DFT results

r²SCAN+U run on Na4Ni5O10 (P-1) finished: Néel temperature = 9.2 K, magnetic ordering temperature in the mean-field approximation = 22 K, Θ_CW = -3.9 K, spin-wave bandwidth = 12 meV, spin-wave velocity v_sw (maximum) = 1.7 km/s, lowest spin-wave speed c_min = 0.51 km/s
r²SCAN+rVV10 run on OsKBr6 (C2/c) finished: Néel temperature = 60 K, magnetic ordering temperature in the mean-field approximation = 97 K, Θ_CW = -149 K, spin-wave bandwidth = 21 meV, spin-wave velocity v_sw (maximum) = 14 km/s, lowest spin-wave speed c_min = 2.8 km/s
r²SCAN+U run on Mn2Ac3NaO9 (P-3m1) finished: Néel temperature = 31 K, magnetic ordering temperature in the mean-field approximation = 59 K, Θ_CW = -95 K, spin-wave bandwidth = 9.9 meV, spin-wave velocity v_sw (maximum) = 5.2 km/s, lowest spin-wave speed c_min = 2.5 km/s
r²SCAN+U run on WMg2Na3O6 (C2/m) finished: Néel temperature = 8.3 K, magnetic ordering temperature in the mean-field approximation = 12 K, Θ_CW = 5.8 K, spin-wave bandwidth = 11 meV, spin-wave velocity v_sw (maximum) = 1.9 km/s, lowest spin-wave speed c_min = 0.80 km/s
r²SCAN+U run on Co2Li6O7 (P-1) finished: Néel temperature = 20 K, magnetic ordering temperature in the mean-field approximation = 43 K, Θ_CW = -0.94 K, spin-wave bandwidth = 32 meV, spin-wave velocity v_sw (maximum) = 7.8 km/s, lowest spin-wave speed c_min = 2.3 km/s
r²SCAN run on Sr2YCu2NiO7 (Ima2) finished: Néel temperature = 269 K, magnetic ordering temperature in the mean-field approximation = 405 K, spin-wave bandwidth = 445 meV, spin-wave velocity v_sw (maximum) = 42 km/s, lowest spin-wave speed c_min = 23 km/s
r²SCAN run on manganese(II) iodate (Mn(IO3)2) (P2_1) finished: Néel temperature = 16 K, magnetic ordering temperature in the mean-field approximation = 23 K, Θ_CW = -32 K, spin-wave bandwidth = 2.9 meV, spin-wave velocity v_sw (maximum) = 2.1 km/s, lowest spin-wave speed c_min = 0.67 km/s [experiment: Curie-Weiss temperature -10.2 K (by magnetic susceptibility, on a powder); Mn(IO3)2 (phase not stated): Néel temperature 6.5 K (slightly canted, weak ferromagnetic moment)]
r²SCAN+U run on Co3O2F4 (P2_1/c) finished: Néel temperature = 371 K, magnetic ordering temperature in the mean-field approximation = 698 K, Θ_CW = -731 K, spin-wave bandwidth = 102 meV, spin-wave velocity v_sw (maximum) = 27 km/s, lowest spin-wave speed c_min = 14 km/s